Simulation summary

PBE0@PBE predicts that Be4Te3Se (P-43m, no. 215) has a computed E_gap of 3.26 eV. r2SCAN+rVV10 predicts that CdTlICl2 (Imma, no. 74) has a net magnetization of 0.00 μB per atom. DFT (r2SCAN) gives Mg3Cu2Si (P-3m1) a ρ_calc of 3.95 g/cm^3, a cohesive energy of 2.93 eV/atom and a DOS at E_F of 0.268 per eV per atom. DFT (PBEsol) gives NaCl-type YAs ((001) in-plane biaxial strain of -1.5%) a strain-induced change in total energy of 7.648 meV per atom and a mean in-plane stress σ_∥ (positive = tensile) of -3.567 GPa. hybrid DFT (HSE06) gives TaHg3OF5 (P1, no. 1) a computed E_gap of 2.68 eV. SevenNet-l3i5 (machine-learned potential) predicts that NaInF2 (R-3m) has a formation enthalpy of -2.16 eV/atom. hybrid DFT (HSE06) predicts that CsBe4P3 (P4/mmm) has a computed smallest valence-to-conduction band separation at the same k-point of 1.55 eV. DFT (r2SCAN) gives beta-AlCo (+1.5% axial strain in the [110] direction) an atomic volume of 11.4 A^3/atom. DFT (r2SCAN) gives half-Heusler PtMgSb an atomic volume of 20.7 A^3/atom. DFT (r2SCAN) gives W2TaN2 (P63/mmc, no. 194) a G of 190 GPa and a modulus of elasticity of 485 GPa. PBE+rVV10L predicts that a sheet of ReSTe (P63mc) (1 layer) has a cleavage energy of 0.40 J m-2. PET-OMat-S (machine-learned potential) predicts that AuKS5 (Ibam, no. 72) (+1.2% [010]/[001] shear strain) has a strain-induced change in total energy of 0.035 meV per atom and a shearing stress (τ) of 0.036 GPa. DFT (PBEsol) predicts that fcc Pt has an atomic volume of 15.0 A^3/atom. In experiments on it, the volume is 15.09 Å³/atom (diffraction). DFT (PBEsol) gives ZnCdSe2 (P-4m2, no. 115) (-3% axial strain in the [001] direction) (remark: doubtful) a stress along the uniaxial loading direction (positive for tension) of -0.960 GPa. DFT-LDA predicts that a 2D sheet of InS (R3m, no. 160) (number of layers: 1) has a cleavage energy of 0.26 J m-2. DFT (PBEsol) predicts that C15 Mo2Zr (Fd-3m, no. 227) ((001) in-plane biaxial strain of +1.2%) has an atomic volume of 18.0 A^3/atom. As measured, unstrained Mo2Zr (Fd-3m) has a volume of 17.92 Å³/atom (diffraction). VASP (PBEsol with hybrid band edges) predicts that CuI:S (N_S = 10^15.1 cm⁻³, T_growth = 350 °C, anion share = 1) has a log₁₀ of the hole density in cm⁻³ of 19.48, a base-10 logarithm of the compensating charge per cubic centimeter of 17.88, a log₁₀(solubility/cm⁻³) of 19.16 and a chemical-potential supersaturation of -0.289 eV. DFT (PBE) predicts that AlBNP (P3m1, no. 156) has a frequency of the lowest Γ-point optical mode (negative values denote imaginary frequencies) of 184.4 cm⁻¹. hybrid DFT (HSE06) predicts that plumboselite (Pb3O5Se) has a computed E_gap of 3.58 eV. SCAN predicts that Cu2O (Pn-3m) (-1% biaxial strain in the (001) plane) has a reciprocal of the direction-averaged inverse hole effective mass of 0.431 m_0, a strain-induced change in total energy of 0.224 meV per atom and a mean in-plane stress σ_∥ (positive = tensile) of -0.284 GPa. When unstrained Cu2O (Pn-3m) is measured, the hole mass is 0.58 m_e (cyclotron resonance). HSE06@PBE gives LaBr3 (P63/m, no. 176) (with the lattice vectors of LaCl3) a computed E_gap of 4.74 eV. Experimentally, LaBr3 (phase not stated) has a band gap of 5.9 eV (10 K, Ce-doped, approximate determination, VUV luminescence excitation). DFT-LDA gives AlB2N3 (I-4m2, no. 119) ((100) in-plane biaxial strain of -0.5%) a computed E_gap of 3.03 eV. DFT (r2SCAN) predicts that AgCs3Cl2 (P4/mmm, no. 123) has a net magnetization of 0.00 μB per atom. DFT (r2SCAN) predicts that Ba2BiNbO6 (Fm-3m) has an electron DOS mass of 6.08 m_0, a smallest principal value of the conduction-band effective mass tensor of 2.37 m_0, an effective electron mass m_n* in the direction of largest mass of 2.37 m_0, a vertical energy gap from the conduction band edge to the next band up of 0.17 eV, a density of states effective mass of holes m_dh of 0.95 m_0 and a m_h* along the lightest direction of 0.37 m_0.